Computed values

Task: estimate the DFT (r2SCAN) result for NiPt2Se3 [P4_2/mbc].
Answer: mean atomic volume 19.1 Å³ per atom

Task: estimate the LAK result for rhombohedral Sb [R-3m] (remark: it relaxed far from the starting structure).
Answer: mean atomic volume 37.5 Å³ per atom
When it is measured, the volume is 30.20 Å³/atom (diffraction).